## Pb3SnSTe3 in R3m, +2% strain applied along the [0001] axis
DFT (r2SCAN) results
lowest optical phonon at the zone centre (negative if imaginary): 29.71 cm⁻¹

## Ba2SrAu2 in P4/mbm
DFT (r2SCAN) results
interband ε2 (0.5 eV): 51
interband ε2 (0.75 eV): 44
interband ε2 (1 eV): 40
interband ε2 (1.25 eV): 26
interband ε2 (1.5 eV): 17
interband ε2 (2 eV): 9.0

## wurtzite ZnS in P63mc, +2.4% shear strain between [1-100] and [11-20]
r2SCAN+D3(BJ) results
hole mass (harmonic mean over directions): 0.515 m_e
energy relative to the unstrained cell: 1.215 meV/atom
shear stress: 0.846 GPa
expt.: unstrained ZnS (P63mc): hole mass = 0.49 m_e (in the basal plane, top)

## Cr5Si in Cmmm
DFT (r2SCAN) results
largest atomic moment: 2.23 μB
magnetisation: 0.00 T
size of the spin polarisation at Fermi level: 0.00 %
lead of parallel spins over the best other order: -115 meV per magnetic atom

## La2MgTcO6 in C2/m
r2SCAN shifted to the HSE06 gap results
onset of direct absorption at 1 per μm: 3.46 eV
calculated onset above band gap: 0.26 eV
onset of direct absorption at 10 per μm: 3.67 eV
direct absorption at 589 nm: 0.00 per μm
efficiency of an ideal solar cell 0.5 μm thick by direct absorption: 1.4 %

## a-Sb20Te80
r2SCAN+rVV10 results
remark: a learned potential made the glass; this method failed its lab check; its conductivities tend to be low
Allen-Feldman thermal conductivity (600 K): 0.163 W/(m K)

## BaCuIn in P-6m2
DFT (r2SCAN) results
energy of formation: -0.24 eV per atom

## C12H11Br4NO2 in P2_1
r2SCAN+rVV10 results
distance to the next valence band: 0.00 eV

## La3CuSnSe7 in P6_3, biaxially strained by +2.4% in the (0001) plane, cell otherwise fixed
DFT (r2SCAN) results
energy relative to the unstrained cell: 11.17 meV/atom
mean in-plane stress, positive in tension: 2.656 GPa

## Tl2Mn2NpSe4 in C2/m
r2SCAN+rVV10 results
net moment: 0.00 μB per atom

## La2MgRh4As3 in P-4m2
DFT (r2SCAN) results
resistivity times mean free path along worst axis: 32.0 ×10⁻¹⁶ Ω m²

## BaPdCu2 in R3m
DFT (r2SCAN) results
volume: 22.2 Å³ per atom

## CoNi3 in P6_3/mmc
DFT (r2SCAN) results
site moments (Co): 2.08 μB
site moments (Ni): 0.81 μB
expt.: CoNi3 (Fm-3m): ordered moment = 1.9 μB (for Co, neutron diffraction), ordered moment = 0.6 μB (for Ni, neutron diffraction)

## In2Se5 in Cc
r2SCAN and r2SCAN+rVV10 results
remark: signs depend on the cell's orientation
Pockels coefficient (r11): 9.52 pm/V
Pockels coefficient (r31): -2.45 pm/V
Pockels coefficient (r53): -1.09 pm/V
Pockels coefficient (r23): 0.84 pm/V
Pockels coefficient (r21): -0.67 pm/V
Pockels coefficient (r62): 0.57 pm/V

## Ag5Si in C2/m
DFT (r2SCAN) results
energy of formation: 0.13 eV per atom

## C13H15ClO in P-1
r2SCAN+rVV10 results
energy above hull: 155 meV/atom
cohesive energy: 4.78 eV/atom
density: 1.35 g/cm³

## SrNiGe in Pnma
DFT (r2SCAN) results
shear modulus: 28 GPa
Young's modulus: 72 GPa

## Pt2GeSi in Fm-3m
SCAN+rVV10 results
calculated band gap: 0.00 eV

## Y2O3(110) grown on MgTiO3(10-14)
r2SCAN+rVV10 results
work of separation: 1.68 J/m²
shortest distance across: 1.87 Å
interface dipole: -1.79 eV

## CHCuN7 in P2_12_12_1
r2SCAN+rVV10 results
elastic constant (C44): 29.2 GPa
elastic constant (C55): 17.8 GPa
elastic constant (C66): 16.0 GPa

## Ba4Hf3TiO12 in Amm2
DFT (r2SCAN) results
energy above hull: 2 meV/atom
cohesive energy: 6.89 eV/atom
density: 7.72 g/cm³
formation energy with spin-orbit coupling: -3.589 eV/atom

## Cd2SeS in I-42d
r2SCAN+rVV10 results
vibrational free energy (50 K): 26 meV/atom
vibrational free energy (100 K): 20 meV/atom
vibrational free energy (200 K): -5 meV/atom
vibrational free energy (298 K): -41 meV/atom
vibrational free energy (600 K): -195 meV/atom
vibrational free energy (1000 K): -458 meV/atom

## CoAu5 in P4/mmm
HSE12s results
calculated band gap: 0.00 eV

## ZnFeSn2O6 in P1
hybrid DFT (HSE06) results
calculated least direct gap: 1.15 eV
calculated band gap with spin-orbit coupling: 1.15 eV

## Pr2O2BrCl in P4mm
DFT (r2SCAN) results
remark: 4f levels left out
energy above hull: 6 meV/atom
density: 5.89 g/cm³

## CsBiSSe in R3m
hybrid DFT (HSE06) results
calculated smallest direct gap: 2.228 eV
hole mass (harmonic mean over directions): 0.750 m_e

## Pr3CBr5 in C2/m
r2SCANh results
energy of formation: -1.86 eV per atom

## amorphous Ge25In20As6Se49
r2SCAN+rVV10 results
remark: a learned potential made the glass
density: 5.20 g/cm³

## Ag2Sn2Te3 in R-3m, carriers: holes, per-atom: 0.1
DFT (r2SCAN) results
superconducting temperature with 0.1 holes per atom in r2SCAN: 2.2 K
superconducting temperature by anisotropic theory with 0.1 holes per atom in r2SCAN: 2.4 K
electron-phonon coupling λ with 0.1 holes per atom in r2SCAN: 0.63
logarithmic mean energy of the phonons that couple with 0.1 holes per atom in r2SCAN: 8.1 meV

## SnMoSe4 in Cm, at 4 GPa
r2SCAN+rVV10 results
lattice constant a: 11.77 Å
lattice constant b: 3.462 Å
lattice constant c: 6.483 Å
density: 6.812 g/cm³
mean distance to the nearest neighbour: 2.559 Å
shortest distance from Sn to its first shell of neighbours: 2.728 Å

## Co7Ni2Cu in P3m1, Mn atom occupying a Co lattice site (Mn_Co) (site 5 of 7), 14.3% Mn doping
DFT (LDA) results
density of states within about 0.4 eV of the Fermi level: 1.247 states/eV per atom
spin polarisation near the Fermi level: -20.19 %
net spin moment of the cell: 8.507 μB
largest spin moment on one atom: 1.474 μB

## Pna21 BiInO3(110) on C2/c NdB3O6(10-1)
r2SCAN+rVV10 results
work of separation: 0.836 J/m²
shortest distance across: 2.38 Å
interface dipole: -0.804 eV